Compound, Symmetry, System, Functional, Remark, Result, measured
B2 MgAu, -, -, r²SCAN, -, distance to the convex hull 0.0 meV/atom; E_coh 3.18 eV per atom; DOS at E_F 0.27 per eV per atom; unrenormalized Sommerfeld coefficient γ_0 1.26 mJ/(mol K²); mass density 10.49 g/cm3; formation enthalpy with spin-orbit coupling -0.618 eV per atom, -
Li5In4, P-3m1, -, r²SCAN, -, distance to the convex hull 0.0 meV/atom; E_coh 2.32 eV per atom; DOS at E_F 0.15 per eV per atom; unrenormalized Sommerfeld coefficient γ_0 3.24 mJ/(mol K²); mass density 4.72 g/cm3, -
Ti-Ta-Zn compound TiTaZn, No. 67, -, r²SCAN, -, distance to the convex hull 121 meV/atom; E_coh 4.76 eV per atom; DOS at E_F 0.85 per eV per atom; unrenormalized Sommerfeld coefficient γ_0 5.97 mJ/(mol K²); mass density 9.88 g/cm3; formation enthalpy with spin-orbit coupling -0.058 eV per atom, -
CaCd2Sb2, P-3m1, -, r²SCAN+rVV10, -, vib. entropy (50 K) 41.5 J/(mol K); vib. entropy (100 K) 99.5 J/(mol K); vib. entropy (200 K) 176.5 J/(mol K); vib. entropy (298 K) 224.5 J/(mol K); vib. entropy (600 K) 310.5 J/(mol K); vib. entropy (1000 K) 374.0 J/(mol K), -
CaLa3Y2Te6 (calcium lanthanum yttrium telluride), No. 12, -, r²SCAN+rVV10, -, distance to the convex hull 22 meV/atom; E_coh 4.96 eV per atom; DOS at E_F 0.60 per eV per atom; unrenormalized Sommerfeld coefficient γ_0 17.0 mJ/(mol K²); mass density 6.12 g/cm3; formation enthalpy with spin-orbit coupling -1.739 eV per atom, -
Y-Ru-Ni-Zn compound Y2RuNiZn, No. 44, -, PBEsol+DMFT, -, electronic specific heat coefficient 9.150 mJ/(mol K²), -
Mg-Rh-Ga compound MgRh4Ga3, No. 65, -, PBEsol+DMFT, -, electronic specific heat coefficient 3.328 mJ/(mol K²), -
LaTiP2 (lanthanum titanium phosphide), No. 166, -, r²SCAN, -, distance to the convex hull 149 meV/atom; E_coh 5.27 eV per atom; DOS at E_F 0.56 per eV per atom; unrenormalized Sommerfeld coefficient γ_0 5.28 mJ/(mol K²); mass density 4.99 g/cm3, -
Co-Zn-Al compound Co2ZnAl3, No. 123, "(110) surface, d_slab = 6.1 Å", PBEsol+DMFT, -, electronic specific heat coefficient 19.248 mJ/(mol K²), -
La4Cu2O, I4/mmm, -, r²SCAN, -, distance to the convex hull 45 meV/atom; E_coh 4.69 eV per atom; DOS at E_F 0.88 per eV per atom; unrenormalized Sommerfeld coefficient γ_0 14.49 mJ/(mol K²); mass density 6.49 g/cm3, -
V2AlO, P63/mmc, -, PBEsol+DMFT, -, electronic specific heat coefficient 9.172 mJ/(mol K²), -
LiAsF6 (lithium hexafluoroarsenate), No. 148, -, r²SCAN, -, constant-volume heat capacity at 50 K 29.6 J/(mol K); constant-volume heat capacity at 100 K 66.4 J/(mol K); constant-volume heat capacity at 200 K 122.4 J/(mol K); constant-volume heat capacity at 298 K 153.6 J/(mol K); constant-volume heat capacity at 600 K 184.8 J/(mol K); constant-volume heat capacity at 1000 K 194.4 J/(mol K), "heat capacity 162.5 J/(mol K) (298.15 K, adiabatic calorimetry)"
CaTiO3 (calcium titanate), No. 148, -, GGA-PBEsol, -, direction-averaged CLTE at 300 K 7.161 ppm/°C; mean Gruneisen parameter ⟨γ⟩ (300 K) 1.161; constant-pressure heat capacity (Cp) at 300 K 96.75 J/(mol K); 298.15 K entropy 89.55 J/(mol K), "CaTiO3 (Pnma): linear thermal expansion coefficient 13.04 10⁻⁶/K (298 to 773 K), heat capacity 98 J/(mol K) (298 K); CaTiO3 (orthorhombic perovskite, Pnma): Grüneisen parameter 1.7 (293 K); CaTiO3 (perovskite, Pnma): standard entropy 22.4 cal/(mol K) (298.15 K)"
Ta4WCr3N4 (tantalum tungsten chromium nitride), No. 38, -, PBEsol+DMFT, "doubtful: differences from other cells or methods may come from unequal k-meshes, smearings or other settings", electronic specific heat coefficient 9.83 mJ/(mol K²), -
a-Ta2O5-Bi2O3-TiO2-Nb2O5 (molar ratio 44.6:26.8:21.4:7.1), -, -, r²SCAN+rVV10, a learned potential made the glass, lattice vibrational entropy at 300 K 2.67 k_B per atom; E_ZPE 66.5 meV/atom, -
Ni-Ga compound Ni2Ga3, No. 164, -, r²SCAN, -, distance to the convex hull 0.0 meV/atom; E_coh 3.99 eV per atom; DOS at E_F 0.26 per eV per atom; unrenormalized Sommerfeld coefficient γ_0 3.05 mJ/(mol K²); mass density 7.98 g/cm3, -
Ba2GaNbO6, Fm-3m, -, GGA-PBEsol, -, lowest zone-center optical phonon frequency (negative if imaginary) 125.6 cm⁻¹; average ε_∞ 5.112; direction-averaged CLTE at 300 K 9.271 ppm/°C; mean Gruneisen parameter ⟨γ⟩ (300 K) 1.770; constant-pressure heat capacity (Cp) at 300 K 207.0 J/(mol K); 298.15 K entropy 222.7 J/(mol K), -
W-Mn compound W3Mn, No. 223, -, r²SCAN, -, distance to the convex hull 139 meV/atom; E_coh 6.64 eV per atom; DOS at E_F 0.69 per eV per atom; unrenormalized Sommerfeld coefficient γ_0 6.48 mJ/(mol K²); mass density 16.61 g/cm3; formation enthalpy with spin-orbit coupling 0.154 eV per atom, -
V-Fe-Pt compound V12FePt3, No. 47, -, r²SCAN, -, distance to the convex hull 20 meV/atom; E_coh 5.25 eV per atom; DOS at E_F 0.85 per eV per atom; unrenormalized Sommerfeld coefficient γ_0 31.8 mJ/(mol K²); mass density 9.66 g/cm3; formation enthalpy with spin-orbit coupling -0.401 eV per atom, -
zircon-type NbBO4, -, -, "r²SCAN, quasi-harmonic to first order, at constant pressure, with the electrons' part, if any", -, r2SCAN-calculated heat capacity Cp at 300 K 90.0 J/(mol K), -
Hf2Ru6C, Fm-3m, "(111) surface, 4.6 Å film", PBEsol+DMFT, -, electronic specific heat coefficient 41.922 mJ/(mol K²), -
PdPtGe2, Pmn21, -, PBEsol+DMFT, -, electronic specific heat coefficient 2.396 mJ/(mol K²), -
Cu6InO8 (copper indium oxide), No. 225, -, "r²SCAN, harmonic, at constant volume", -, harmonic phonon specific heat C_ph at 298 K using the r2SCAN functional 291 J/(mol K), -
Mg3RhPt2, P-3m1, -, r²SCAN, -, distance to the convex hull 0.0 meV/atom; E_coh 4.45 eV per atom; DOS at E_F 0.17 per eV per atom; unrenormalized Sommerfeld coefficient γ_0 2.40 mJ/(mol K²); mass density 10.38 g/cm3; formation enthalpy with spin-orbit coupling -0.772 eV per atom, -